Calculated properties

1. fluorite-type SrCl2 (space group Fm-3m): DFT-PBEsol average volume per atom 27.6 Å³ per atom; vs expt.: volume = 28.30 Å³/atom (diffraction)
2. tetragonal MnFeSe$_{2}$ (space group P4$_{2}$/nmc): r2SCAN+rVV10 average volume per atom 22.1 Å³ per atom